{"compound": "BaAs3", "space_group": "P2_1/c", "method": "r2SCAN+rVV10", "DOS effective mass md* of the conduction band [m0]": 1.4, "effective density of states for electrons at T = 300 K [per cm³]": 4.3e+19, "energy separation between the two lowest conduction bands [eV]": 0.00, "hole effective mass mh* [m0]": 1.1, "valence band DOS mass [m0]": 3.2, "valence-band effective DOS at 300 K [per cm³]": 1.5e+20}
{"compound": "η′-Cu6Sn5", "method": "OFR2", "average volume per atom [Å³ per atom]": 17.4, "experimental value": "volume = 17.78 Å³/atom (diffraction)"}
{"compound": "Rh4Si3Sb", "space_group": "Pm", "method": "r2SCAN", "stiffness coefficient c44 [GPa]": 95.9, "stiffness coefficient c55 [GPa]": 97.3, "stiffness coefficient c66 [GPa]": 93.2, "stiffness coefficient c15 [GPa]": -8.8, "stiffness coefficient c25 [GPa]": -2.3, "stiffness coefficient c35 [GPa]": 23.1}
{"compound": "HfVPt2", "space_group": "Imma", "method": "PBEsol", "calculated band gap [eV]": 0.00}